When Zn7S3SeTe3 [R3m] is calculated with HSE06, the atomic volume is 24.2 Å^3/atom.

When Mg7In2 [P-31m, No. 162] is calculated with WC, the atomic volume is 22.8 Å^3/atom.

We ran r²SCAN on La2RhPt3Sn4 [P-4m2, No. 115] (at 2 GPa) and found that its atomic volume is 22.2 Å^3/atom.

We ran r²SCAN on Y3Rh5B2 [P4/mbm, No. 127] and found that its atomic volume is 15.6 Å^3/atom.

We ran r²SCAN on Mn3SiGe [R-3m, No. 166] and found that its atomic volume is 14.4 Å^3/atom.

We ran r²SCAN on SrAgZnGa [R3m] and found that its atomic volume is 23.7 Å^3/atom.

We ran r²SCAN on YCu3Al2 [Cmmm, No. 65] and found that its atomic volume is 15.7 Å^3/atom.

When KSeO4 [P-1] is calculated with r²SCAN, the atomic volume is 17.1 Å^3/atom.

We ran r2SCAN+D3(BJ) on Bi5SbSe3Te6 [Cm, No. 8] and found that its atomic volume is 32.9 Å^3/atom.

When CsAg2CuS2 [C2/m] is calculated with r2SCAN+rVV10, the atomic volume is 28.3 Å^3/atom.

We ran r²SCAN on Mg2Ni3Ga4 [Fmmm, No. 69] and found that its atomic volume is 14.7 Å^3/atom.

When RbTaF6 [Fm-3m, No. 225] (uniaxially strained by +2% along [111]) is calculated with PBEsol, the atomic volume is 26.2 Å^3/atom.

We ran r²SCAN on D022 MoNi3 [I4/mmm] and found that its atomic volume is 11.6 Å^3/atom. Experimentally, MoNi3 (Pmmn) has a volume of 11.90 Å³/atom (diffraction).

When NiInGe [R3m, No. 160] is calculated with r²SCAN, the atomic volume is 16.6 Å^3/atom.

When Li8Mn5O10 [P1, No. 1] is calculated with r2SCAN+U, the atomic volume is 9.7 Å^3/atom.

We ran r2SCAN+U on MgCo3O(PO4)3 [P-1] and found that its atomic volume is 11.2 Å^3/atom.

We ran r2SCAN+rVV10 on Na3Bi2ScSe6 [C2/m, No. 12] and found that its atomic volume is 25.2 Å^3/atom.

When BiNpO4 [P4/mmm] is calculated with r²SCAN, the atomic volume is 13.3 Å^3/atom.

We ran r2SCAN+rVV10 on In5Te6 [C2/m, No. 12] and found that its atomic volume is 30.4 Å^3/atom.

When Sr2IrPtSi2 [P-4m2] is calculated with BLYP, the atomic volume is 25.2 Å^3/atom.

We ran r²SCAN on NiSnAs [Pmn21] and found that its atomic volume is 18.3 Å^3/atom.

When AgHf4N3 [R-3m, No. 166] is calculated with r²SCAN, the atomic volume is 13.8 Å^3/atom.

We ran r²SCAN on V12C7 [R3m, No. 160] (nonmagnetic calculation) and found that its atomic volume is 10.4 Å^3/atom.

We ran r²SCAN on Cs2LiTlCl6 [Fm-3m, No. 225] (biaxial ε_∥ = +1%, (001) plane) and found that its atomic volume is 28.8 Å^3/atom.